With HSE, we obtain for NaAgFe2S4 in Pc a volume of 22.5 Å^3/atom. Calculations on LaPt2GaAl in I-4m2 with r²SCAN yield a volume of 19.8 Å^3/atom. When unstrained Nb3Sb (Pm-3n) is measured, the volume is 18.24 Å³/atom (diffraction). With GGA-PBEsol, we obtain for Nb3Sb in Pm-3n (+2.4% biaxial strain in the (110) plane) a volume of 18.5 Å^3/atom. With r²SCAN, we obtain for W3Ru5B2 in P2/m (non-spin-polarized) a volume of 12.8 Å^3/atom.